| Crystal | Symmetry | Case | Method | Remark | Result | experiment |
|---|---|---|---|---|---|---|
| tetragonal Ba8HP5 | I-4 | - | r²SCAN with spin–orbit coupling | - | valence spin splitting 30 meV; valence spin splitting coefficient α 0.19 eV Å; conduction spin splitting 1 meV | - |
| GaSnF4 | C2/m | electrons | r²SCAN with spin–orbit coupling | - | Seebeck coefficient at 300 K (doping 1e+18 per cm³) -553 μV/K; Seebeck coefficient at 300 K (doping 1e+19 per cm³) -359 μV/K; Seebeck coefficient at 300 K (doping 1e+20 per cm³) -185 μV/K; Seebeck coefficient at 300 K (doping 1e+21 per cm³) -57 μV/K | - |
| orthorhombic AlIrLa | Pnma | - | r2SCAN meta-GGA | - | plasma frequency 2.94 eV; rms Fermi velocity 3.44 ×10⁵ m/s; resistivity times mean free path 21.3 ×10⁻¹⁶ Ω m²; lowest plasma frequency 2.67 eV; highest plasma frequency 3.30 eV; resistivity times mean free path along best axis 18.0 ×10⁻¹⁶ Ω m² | - |
| interface between Cu(111) and Sr-terminated SrHfO3(101) (orthorhombic perovskite type) | - | - | r²SCAN+rVV10 with HSE06 band edges | - | electron barrier 2.52 eV | - |
| monoclinic InLa3Pt | C2/m | - | r2SCAN meta-GGA | - | states at Fermi level with spin-orbit coupling 0.85 per eV per atom | - |
| GdLuCu2Si2 | P-3m1 | 1 + 1 superlattice | r2SCAN meta-GGA | - | magnetic moment 1.2 μB per atom | - |
| tetragonal Co2Mg2Si | P4/mbm | - | DFT-LDA | - | density of states within about 0.2 eV of the Fermi level 0.697 states/eV per atom | - |
| glassy silicon strontium aluminum oxide (Si0.62Sr0.32Al0.06O1.65) | - | - | r²SCAN+rVV10 | a learned potential made the glass | density 3.13 g/cm³ | - |
| Nb4InC3 | P63/mmc | - | r2SCAN meta-GGA | - | volume 14 Å³ per atom | - |
| Sc2FeRhGa4 | Amm2 | - | r2SCAN meta-GGA | - | log moment slope with log volume 0.95 | - |
| (001)-oriented orthorhombic TiW surface | Pmmn | top layer 2 Ti, then TiW | r2SCAN meta-GGA | - | surface energy 2.4 J/m² | - |
| orthorhombic Ba4Cu3Pd | Pmm2 | - | r2SCAN meta-GGA | - | shear modulus 9.2 GPa; Young's modulus 23.5 GPa; Poisson ratio 0.28; density 5.42 g/cm³; hydrostatic bulk modulus 15.2 GPa; universal anisotropy index 3.0 | - |
| hexagonal Ge3La2Mg3Zn3 | P-62m | - | r2SCAN meta-GGA | - | interband ε2 (3 eV) 21; interband ε2 (5 eV) 7.8 | - |
| rhombohedral Al2MgO6Ti | R3 | - | r2SCAN meta-GGA | - | largest Pockels coefficient 3.61 pm/V; largest n3r 25.6 pm/V; largest n3r over the permittivity along the field 1.70 pm/V | - |
| tetragonal AgInTaZn | P4mm | - | GGA-PBEsol | - | elastic Debye temperature 262.8 K | - |
| AlGaNb2O8 | Cm | -0.5% uniaxial strain along [001] | G0W0+BSE | - | binding energy of the lowest direct exciton 1.070 eV; energy of the lowest bright exciton 5.003 eV; refractive index at 589 nm with excitons 2.071 | - |
| rhombohedral Cu2Ni7Y3 | R-3m | - | r2SCAN meta-GGA | - | electrons per atom (filled shells, Y 4d) 2.3; band centre from the Fermi level (filled shells, Y 4d) -2.61 eV; electrons per atom (filled shells, Ni 3d) 8.9; band centre from the Fermi level (filled shells, Ni 3d) -1.78 eV; electrons per atom (filled shells, Cu 3d) 9.7; band centre from the Fermi level (filled shells, Cu 3d) -3.26 eV | - |
| cubic Al3Co4Mn | Im-3m | - | r2SCAN meta-GGA | - | density 6.82 g/cm³; energy above competing phases 26 meV/atom; cohesive energy 4.54 eV/atom; states at Fermi level 0.44 per eV per atom | - |
| monoclinic Cu2LuO4 | C2/c | - | HSE06 hybrid DFT | - | sizes of the largest moments within atomic spheres (Cu) 0.70 μB | - |
| orthorhombic CuRbS3Zr | Cmcm | - | HSE06 hybrid DFT | - | computed band gap 1.5 eV | band gap = 1.44 eV (diffuse reflectance) |
| triclinic C6H3N2SBr | P-1 | Br vacancy, μi fixed by the host's decomposition phases | r²SCAN+rVV10 with HSE06 band edges | further charges may be stable | formation energy with Fermi level at valence band top (charge 0) 2.38 eV; formation energy with Fermi level at valence band top (charge -1) 5.62 eV | - |
| cubic Cl6Fr2MoNa | Fm-3m | - | r²SCAN+U+rVV10 | - | quadrupole coupling size (Cl) 22.5 MHz; highest NQR line (Cl) 11.2 MHz | - |
| (10-110)-oriented rhombohedral S2TlTm surface | R-3m | top layer S, then TlTm, from the bulk band edges | r²SCAN+rVV10 | 4f levels left out | surface electron affinity 3.2 eV | - |
| hexagonal GeN2V4Zn | P-6m2 | - | r2SCAN meta-GGA | - | electrons per atom (filled shells, Ge 4p) 2.8; band centre from the Fermi level (filled shells, Ge 4p) -4.04 eV; electrons per atom (filled shells, N 2p) 4.1; band centre from the Fermi level (filled shells, N 2p) -6.48 eV | - |